Calculated properties

As measured, Mg3Sb2 (P-3m1) has a band gap of 0.82 eV (0 K). HSE06 hybrid DFT predicts that Mg3Sb2 (space group C2/m) has a calculated minimum direct band gap of 1.35 eV, a calculated E_g^SOC of 0.73 eV and a calculated direct band gap with SOC of 1.31 eV.

r2SCAN meta-GGA predicts that Ag2CuGeS4 (space group I-4) has an electric field gradient (EFG) V_zz at copper nuclei of -0.73 ×10²¹ V/m², an EFG asymmetry (Cu) of 0.00, a magnitude of C_Q(Cu) of 3.89 MHz, a highest pure quadrupole resonance frequency of copper of 1.94 MHz, an electric field gradient (EFG) V_zz at germanium nuclei of -0.19 ×10²¹ V/m² and an EFG asymmetry (Ge) of 0.00.

r2SCAN meta-GGA gives SrAl2Ga2S7 (space group P-1) an atomic volume of 24.5 Å³/atom.

DFT (PBEsol) gives LaRhSi (space group P4/nmm) an atomic volume of 20.4 Å³/atom.

r2SCAN meta-GGA predicts that BaCo2S3 (space group Cmcm) has a bulk-to-shear modulus ratio of 2.38, a longitudinal sound velocity of 3.65 km/s, a shear sound velocity of 1.90 km/s, a Debye-averaged speed of sound of 2.12 km/s, a Θ_D of 225 K and a minimal lattice thermal conductivity (k_min) of 0.53 W m⁻¹ K⁻¹.

r2SCAN meta-GGA predicts that Y2Co5Ge4 (space group Fmmm) has a plasma energy ħω_p of 2.28 eV, an rms electron group velocity at E_F of 2.79 ×10⁵ m/s, a product of electrical resistivity ρ and carrier mean free path λ of 28.2 ×10⁻¹⁶ Ω m², a smallest intraband plasma frequency of 1.94 eV, a Drude plasma energy (maximum over directions) of 2.64 eV and a resistivity–mean free path product along the best axis of 24.7 ×10⁻¹⁶ Ω m².

r2SCAN meta-GGA gives Ca3GaGe2 (space group Pnma) an atomic volume of 25.6 Å³/atom.

r2SCAN meta-GGA predicts that Sn3Pt in contact with amorphous Al2O3 (remark: a learned potential made the glass; this method failed a lab check: effective work function on HfO₂) has an effective work function of the metal on the dielectric of 4.30 eV.

r2SCAN meta-GGA gives C54 TiGe2 a mean density of states in a window of roughly ±0.2 eV centred on E_F of 0.337 states/eV per atom.

HSE06 hybrid DFT gives a missing oxygen atom (v_O) in Y2Mo3O12 (space group P-42_1m) (crystallographic site 8f, atomic coordinates (0.04, 0.81, 0.1)) (remark: further charges may be stable) a transition level ε(+/2+) measured from the VBM of 3.24 eV, a transition level ε(+/2+) measured down from the CBM of 1.78 eV, a transition level ε(0/+) measured from the VBM of 4.04 eV and a transition level ε(0/+) measured down from the CBM of 0.98 eV.

r2SCAN meta-GGA predicts that BaLu2S4 (space group Pnma) has a centre of gravity of the occupied S 3p states with respect to the top of the valence band of -1.87 eV.

r²SCAN+rVV10 predicts that Rb2HgIn2I6 (space group P-1) has a magnitude of C_Q(In) of 294 MHz and a highest pure quadrupole resonance frequency of indium of 48.9 MHz.

r2SCAN meta-GGA gives LaNi5P2 (space group Immm) an imaginary part of the interband dielectric function at 3 eV of 11 and an imaginary part of the interband dielectric function at 5 eV of 7.3.

r²SCAN shifted to the HSE06 gap predicts that Zr2O(AsO4)2 (space group C2/m) has a refractive index at 589 nm at 12° to the c axis of 1.81, a b-axis refractive index at 589 nm of 1.84 and a refractive index at 589 nm for light polarized at 30° to a of 1.84.

r2SCAN meta-GGA predicts that HfCoCuAl (space group P-3m1) has an elastic stiffness constant C11 of 245 GPa, an elastic stiffness constant C12 of 84.7 GPa, an elastic stiffness constant C13 of 88.2 GPa, an elastic stiffness constant C33 of 258 GPa, an elastic stiffness constant C44 of 75.0 GPa and an elastic stiffness constant C14 of -3.1 GPa.

r²SCAN-L predicts that Hf2Se3Te (space group Cm) (remark: doubtful: it includes the strain energy of another functional's geometry) has a ΔE_f of -1.35 eV atom⁻¹.

r2SCAN meta-GGA gives La2NCl3 (space group Ibam) a ΔE_f of -2.55 eV atom⁻¹.

Experimentally, Cu2ZnI4 (I-42m) has a band gap of 3.1 eV (film, optical absorption). HSE06 hybrid DFT predicts that Cu2ZnI4 (space group I-42m) has a calculated minimum vertical band gap of 3.092 eV.

rev-vdW-DF2 predicts that a sheet of NbSeTe (two layers, turned 180°, Se over Nb) has a calculated band-gap energy of 0.00 eV.

r2SCAN meta-GGA gives HfRhSi2 (space group Cmcm) a density of states at the Fermi level with spin-orbit coupling of 0.46 per eV per atom and a cohesive energy including spin-orbit coupling of 5.90 eV atom⁻¹.

r2SCAN meta-GGA gives Y3MnInS7 (space group P6_3) a number of electrons in occupied 3p states per S atom of 4.8 and a centre of gravity of the occupied S 3p states with respect to the top of the valence band of -2.66 eV.

r²SCAN+rVV10 with HSE06 band edges predicts that orthorhombic NdBO3(101) grown on cubic PbSe(100) (remark: 4f levels left out) has a valence band offset of NdBO3 with respect to PbSe of -3.05 eV.

r2SCAN meta-GGA gives La3Mg2Au3Al (space group Amm2) an elastic stiffness constant C44 of 21.8 GPa, an elastic stiffness constant C55 of 33.2 GPa and an elastic stiffness constant C66 of 35.4 GPa.

r²SCAN + spin-orbit coupling gives Ag2CdSiSe2S2 (space group C2) (remark: The undoped crystal's own electrons and holes change the coefficient by 10 μV/K or more up to 10¹⁸ per cm³ at 900 K, and the second set's often at heavier doping and lower temperature too. Those values hang on the gap, and on giving electrons and holes the same relaxation time. r2SCAN usually makes a gap too narrow. HSE06 gives these bands a gap of 1.70 eV) an intrinsic S at T = 600 K (DOS scattering model) of -894 μV/K and an intrinsic S at T = 900 K (DOS scattering model) of -588 μV/K.